DFT results

Crystal & Space group & System & Theory & Remark & Largest local magnetic moment (spin contribution) [μ_B] & lab value \\
\hline
VSn$_{2}$Pt$_{2}$S$_{10}$ & #164 & - & TASK & - & 1.666 & - \\
RbKMnF$_{6}$ & #216 & ferromagnetic alignment & Hartree-Fock & - & 3.189 & - \\
GaCoF$_{6}$ & #148 & under uniaxial strain of -1.5% in the [0001] direction & HSE06 hybrid DFT & - & 3.343 & - \\
cesium nickel fluoride & #221 & - & DFT-LDA & not the ground state & 1.703 & CsNiF3 (P63/mmc): ordered moment = 2.26 μB (for Ni, neutron diffraction) \\
OsTlCl$_{6}$ & #166 & - & r2SCAN meta-GGA & - & 1.753 & - \\
Cs$_{2}$CrO$_{3}$ & #64 & - & r2SCAN meta-GGA & - & 1.750 & - \\
BaMnS$_{2}$O$_{8}$ & #148 & - & DFT (PBEsol) & - & 4.523 & - \\
C20H16Br4FeS8Se8 & P-1 & -0.5% uniaxial strain along [010] & HSE06+D3(BJ) & - & 4.027 & - \\